Compound & Space group & System & experiment & Theory & Remark & Result \\
\hline
strontium metagermanate & P2$_1$2$_1$2$_1$, orthorhombic & calculated at 300 K & - & r2SCAN & - & κ$_L$,a 2.1 W m⁻¹ K⁻¹; κ$_L$ along b 2.0 W m⁻¹ K⁻¹; lattice part of the thermal conductivity along c 1.4 W m⁻¹ K⁻¹ \\
Ag1 N1 Ti2 Zr1 & P4/mmm & - & - & r2SCAN & - & net magnetization 0.00 μ_B/atom \\
ScFeSi$_2$ & Cmce, orthorhombic & - & - & r2SCAN & - & nearest-neighbour Fe–Si distance 2.30 Å; nearest-neighbour Si–Si distance 2.35 Å; nearest-neighbour Sc–Si distance 2.72 Å \\
Tl2HfSe3 & P21/m & - & - & r2SCAN+rVV10 & - & Hf-site V$_{zz}$ -3.93 ×10²¹ V/m²; EFG asymmetry parameter η at the Hf site 0.34; unsigned quadrupole coupling constant (QCC) of Hf 320 MHz; frequency of the uppermost Hf NQR line 67.7 MHz \\
C$_{12}$H$_9$N$_3$O$_2$S & P$\bar{1}$, triclinic & - & - & r2SCAN+rVV10 shifted to the HSE06 gap & - & static refractive index n(0) 1.86; ε$_∞$ 3.47; optical constant n at 589 nm 1.93; long-wavelength Δn 0.366; birefringence value (Δn) at λ = 589 nm 0.429; constringence 17 \\
MgZr$_2$Au$_3$ & - & (101) slab, ~12 Å slab cut parallel to the {301} planes of the tetragonal parent structure & - & HISS & - & work function φ 3.90 eV \\
tetragonal ZrO$_2$(001)/monoclinic SrBi$_2$O$_4$(100) heterojunction, coincidence cell 2 & - & - & - & r2SCAN+rVV10 with HSE06 band edges & - & valence band lineup (ZrO$_2$ measured from SrBi$_2$O$_4$) -1.05 eV; conduction band lineup (ZrO$_2$ measured from SrBi$_2$O$_4$) 1.10 eV \\
fcc palladium & - & +0.8% biaxial strain parallel to (110) & - & r2SCAN & - & total EPC strength λ 0.398; 300 K electron mean free path 7.528 nm \\
dibismuth triselenide & C2/m, monoclinic & vacancy on the selenium sublattice (V$_{Se}$), Wyckoff site 4i, x = 0.43, y = 0, z = 0.14 & - & HSE06 & further charges may be stable & (2+/+) thermodynamic transition level above the valence band edge 0.84 eV; (2+/+) thermodynamic transition level below the conduction band edge 0.00 eV; (+/0) thermodynamic transition level above the valence band edge 0.84 eV; donor ionization energy (+/0) 0.00 eV \\
sodium hexafluoroplatinate(IV) & P4$_2$/mnm, tetragonal & - & - & r2SCAN & - & mean Na Bader volume 8.2 Å3; mean Pt Bader volume 12.4 Å3; mean F Bader volume 16.0 Å3 \\
KCu$_2$(SO$_4$)$_2$(OH)$_2$ & C2/m, monoclinic & - & - & r2SCAN shifted to the HSE06 gap & - & static refractive index n(0) 1.93; ε$_∞$ 3.73; optical constant n at 589 nm 2.26; long-wavelength Δn 0.410; birefringence value (Δn) at λ = 589 nm 0.918; direct absorption onset at α = 1 μm⁻¹ 2.21 eV \\
CaAg$_2$F$_{12}$ & P$\bar{4}$m2, tetragonal & - & - & r2SCAN+rVV10 & - & Ag-site V$_{zz}$ -4.06 ×10²¹ V/m²; EFG asymmetry parameter η at the Ag site 0.40; Ca-site V$_{zz}$ -0.45 ×10²¹ V/m²; EFG asymmetry parameter η at the Ca site 0.00; unsigned quadrupole coupling constant (QCC) of Ca 0.443 MHz; frequency of the uppermost Ca NQR line 0.095 MHz \\
cubic antiperovskite K$_3$OI & - & - & - & r2SCAN, quasi-harmonic to first order & - & average linear CTE at 300 K (r2SCAN) 29.7 10⁻⁶/K; mode-averaged Grüneisen parameter at 300 K calculated with the r²SCAN functional 1.42; r2SCAN thermal pressure coefficient at 300 K 1.88 MPa/K \\
VNi9In2 & P4/mmm & - & - & r2SCAN & - & Curie transition temperature 36 K; mean-field ordering temperature 56 K; θ$_{CW}$ 53 K; magnon bandwidth W 259 meV \\
BaVO$_2$(PO$_4$) & P2$_1$/c, monoclinic & - & - & r2SCAN & - & energy separation between the two highest valence bands 0.00 eV \\
SrAu$_5$ & P6/mmm, hexagonal & - & - & r2SCAN & - & superconducting gap Δ 0.068 meV; London length λ$_L$ 39 nm; coherence length in the superconducting state 2000 nm; electronic specific heat coefficient γ including electron-phonon enhancement 7.0 mJ/(K² mol of formula units); spin-summed density of states at the Fermi energy 0.33 per eV per atom; Drude plasma frequency 6.2 eV \\
tetragonal BiOCl(001) covered by cubic Au(100) & - & - & - & r2SCAN+rVV10 with HSE06 band edges & this method failed a lab check: a barrier's change between two metals on one substrate & n-type Schottky barrier height -0.127 eV; p-type Schottky barrier height 3.49 eV \\
InSiSe$_3$ & C2/m, monoclinic & - & - & HSE06 & - & ε$_∞$ 7.43; optical index n 2.73; optical anisotropy Δn 0.289; below-gap reflectance 0.215; α$_e$ 20.6 Å³ per formula unit \\
aluminum orthoarsenate(100) slab & Cmmm, orthorhombic & thickness t = 12.0 Å & - & r2SCAN & - & work function φ 8.01 eV \\
NiZnGa & Pmmm, orthorhombic & neutral vacancy on the nickel sublattice (V$_{Ni}$), vs. pure elements, 36 atoms/cell & - & SevenNet-0 (machine-learned potential) & - & energy of formation 0.94 eV \\
PtAg$_5$ & - & (10$\bar{1}$0) slab, t$_{film}$ ≈ 13 Å, surface ∥ parent {11-20}_hex, Hg replacing the outermost Ag & - & HISS & - & work function φ 4.11 eV \\
MnCo2Al4 & P4/mmm & - & - & PET-OMat-S (machine-learned potential) & not the ground state & E$_{form}$ -0.44 eV atom⁻¹ \\
La2TeS2 & Immm & at 300 K & - & r2SCAN+rVV10 & - & frequency at which the normalised accumulated lattice thermal conductivity reaches 50% 59 cm^-1; frequency at which the normalised accumulated lattice thermal conductivity reaches 90% 208 cm^-1 \\
CaY$_4$Ga$_3$ & I4/mcm, tetragonal & - & - & r2SCAN & - & net magnetization 0.10 μ_B/atom \\
Zr$_5$Au$_4$In & P4/mmm, tetragonal & - & - & r2SCAN & - & real permittivity ε′ at 633 nm -4.3; dielectric loss factor ε″ at 633 nm wavelength 12 \\
Rb$_2$CdGeTe$_4$(012) slab & Fddd, orthorhombic & - & - & r2SCAN+rVV10 & - & surface formation energy 0.23 J/m2 \\
β-aluminium trifluoride & - & - & volume = 12.36 Å³/atom (diffraction) & r2SCAN & - & volume per atom 12.2 A^3/atom \\
BaMg$_{10}$Ag$_2$(101) slab & Fmmm, orthorhombic & - & - & r2SCAN & - & surface formation energy 0.75 J/m2 \\
ZrMoAl & Amm2, orthorhombic & - & - & r2SCAN & - & bulk modulus B$_0$ 152 GPa \\
CaSc3Se4 & P4/mmm & - & - & r2SCAN & - & ε$_2$^inter(3 eV) 0.91; ε$_2$^inter(5 eV) 7.8 \\
4H-ZnS & P63mc & -1.2% uniaxial strain along [11-20] & - & r2SCAN & - & mean strain normal to the load axis 0.345 % \\
orthorhombic CZGeS & - & calculated at 600 K & - & r2SCAN & - & κ$_L$,a 3.9 W m⁻¹ K⁻¹; κ$_L$ along b 3.4 W m⁻¹ K⁻¹; lattice part of the thermal conductivity along c 4.0 W m⁻¹ K⁻¹ \\